Computed values

Ba2CeWO6 (space group P-1) / r2SCAN+U (remark: One compound that might be among its lowest competing phases, Ce16O27 (from the Materials Project, space group P1, with 86 atoms in its primitive cell), went uncalculated, so the energy above the hull may be too low) / hull distance: 21 meV per atom
RuWV2Ta2 (space group P4mm, #99) / rMS-RPBEl / cell volume per atom: 15.2 A^3/atom
AuGeAs (space group C2, #5), for T = 300 K / r2SCAN / phonon frequency below which 50% of the heat is carried for a grain size of 100 nm: 56 cm^-1 / phonon frequency below which 90% of the heat is carried for a grain size of 100 nm: 111 cm^-1
Au4HgP10 (space group R3m) / r2SCAN / Au 5d PDOS at EF (states/eV/Au atom): 0.35 / Hg 5d PDOS at EF (states/eV/Hg atom): 0.079 / P 3p PDOS at EF (states/eV/P atom): 0.39